DFT results

Ra2BrCl3 in P-4m2 by DFT-HSE06 -> calculated least direct gap 6.10 eV, calculated band gap with spin-orbit coupling 5.87 eV, calculated least direct gap with spin-orbit coupling 5.95 eV
Tl3TmBi2Se6 in C2/m by r2SCAN+rVV10 (remark: 4f levels left out) -> calculated least direct gap 1.37 eV
Ag$_{2}$HgGeSe$_{3}$S in #8 by DFT-HSE06 -> calculated least direct gap 0.83 eV, calculated band gap with spin-orbit coupling 0.80 eV
scandium oxyorthosilicate (Sc$_{2}$SiO$_{5}$) in #141 by GW (G0W0@r2SCAN) -> calculated least direct gap 5.88 eV, quasiparticle weight at valence top 0.78, quasiparticle weight at conduction bottom 0.81
LiEuB$_{3}$S$_{6}$ in #9 by DFT-r2SCAN -> calculated least direct gap 0.77 eV
K$_{2}$NaRhH$_{6}$ in #164 by DFT-r2SCAN -> calculated least direct gap 3.31 eV
ScMoO$_{4}$ in #13 by DFT-HSE06 -> calculated least direct gap 1.73 eV
potassium triniobate (KNb$_{3}$O$_{8}$) in #14 by HSEsol -> calculated least direct gap 4.60 eV, calculated band gap with spin-orbit coupling 4.51 eV, density 4.80 g/cm³, energy above competing phases 40 meV/atom; vs lab value: KNb3O8 (Cmcm): band gap = 3.7 eV (powder)
CsHgGa2Br8 in R-3 by DFT-HSE06 -> calculated least direct gap 1.05 eV, calculated band gap with spin-orbit coupling 0.93 eV
C$_{8}$H$_{5}$NO$_{5}$ in #14 by DFT-HSE06 -> calculated least direct gap 3.06 eV, calculated band gap with spin-orbit coupling 3.04 eV
Rb$_{2}$TlRhF$_{6}$ in #225 by DFT-r2SCAN -> calculated least direct gap 2.61 eV, calculated band gap with spin-orbit coupling 2.35 eV
beta-indium monoselenide in #194 by GW (G0W0@r2SCAN) -> calculated least direct gap 1.46 eV, quasiparticle weight at valence top 0.77, quasiparticle weight at conduction bottom 0.80, calculated band gap with spin-orbit coupling 1.44 eV, calculated least direct gap with spin-orbit coupling 1.44 eV; vs lab value: band gap = 1.34 eV (as the energy of the lowest free exciton, at 17 K, by optical absorption, on a single crystal)
Na$_{2}$LiI$_{3}$ in #71 by DFT-HSE06 -> calculated least direct gap 4.88 eV, calculated band gap with spin-orbit coupling 4.51 eV, calculated least direct gap with spin-orbit coupling 4.51 eV
C$_{28}$H$_{40}$NiO$_{2}$P$_{2}$ in #2 by DFT-HSE06 -> calculated least direct gap 3.77 eV, calculated band gap with spin-orbit coupling 3.74 eV
ZnIn2TeS3 in P2/m by DFT-HSE06 -> calculated least direct gap 1.65 eV, calculated band gap with spin-orbit coupling 1.53 eV, calculated least direct gap with spin-orbit coupling 1.53 eV
elpasolite Rb$_{2}$NaAlF$_{6}$ in #225 by DFT-HSE06 -> calculated least direct gap 9.46 eV, calculated band gap with spin-orbit coupling 9.45 eV
glaserite-type Tl2MoO4 in P-3m1 by DFT-HSE06 -> calculated least direct gap 4.25 eV
Ba$_{5}$P$_{2}$OSe in #36 by DFT-HSE06 -> calculated least direct gap 1.25 eV, calculated band gap with spin-orbit coupling 1.23 eV
BaV(AsO$_{4}$)$_{2}$ in #12 by DFT-HSE06 -> calculated least direct gap 3.15 eV
thallium bismuth sulfide (TlBiS$_{2}$) in #166 by DFT-r2SCAN -> calculated least direct gap 0.72 eV; vs lab value: band gap = 0.4 eV
Ba$_{3}$CdPu$_{2}$O$_{9}$ in #150 by r2SCAN+U -> calculated least direct gap 1.96 eV, calculated band gap with spin-orbit coupling 1.94 eV
Cs$_{2}$HF in #166 by DFT-HSE06 -> calculated least direct gap 4.58 eV, calculated band gap with spin-orbit coupling 4.37 eV
RaLaCuO$_{2}$(BO$_{3}$) in #100 by r2SCAN+U -> calculated least direct gap 1.67 eV, calculated band gap with spin-orbit coupling 1.16 eV
Ba$_{2}$V$_{3}$O$_{8}$(OH) in #11 by DFT-HSE06 -> calculated least direct gap 3.17 eV
PbTcO$_{4}$Cl in #12 by DFT-HSE06 -> calculated least direct gap 3.22 eV, calculated band gap with spin-orbit coupling 3.05 eV, calculated least direct gap with spin-orbit coupling 3.19 eV
SrCrSn$_{2}$F$_{8}$ in #47 by r2SCAN+U -> calculated least direct gap 2.21 eV, calculated band gap with spin-orbit coupling 2.19 eV
PbS in P63/m by r2SCAN+rVV10 -> calculated least direct gap 1.88 eV, calculated band gap with spin-orbit coupling 1.27 eV; vs lab value: PbS (Fm-3m): band gap = 0.39 eV (300 K); PbS (rocksalt, Fm-3m): smallest direct gap = 0.41 eV (300 K, direct)
LiMgRhF$_{6}$ in #102 by DFT-r2SCAN -> calculated least direct gap 2.62 eV
Rb$_{2}$PoCl$_{6}$ in #225 by DFT-HSE06 -> calculated least direct gap 4.21 eV, calculated band gap with spin-orbit coupling 2.88 eV, calculated least direct gap with spin-orbit coupling 3.29 eV
La$_{2}$AtBr$_{5}$ in #6 by DFT-HSE06 -> calculated least direct gap 3.89 eV, calculated band gap with spin-orbit coupling 3.31 eV, calculated least direct gap with spin-orbit coupling 3.31 eV
Rb$_{2}$Mg$_{3}$CdF$_{12}$ in #166 by DFT-HSE06 -> calculated least direct gap 0.75 eV
Nb$_{2}$Pd$_{3}$S$_{8}$ in #55 by DFT-HSE06 -> calculated least direct gap 1.36 eV, calculated band gap with spin-orbit coupling 1.23 eV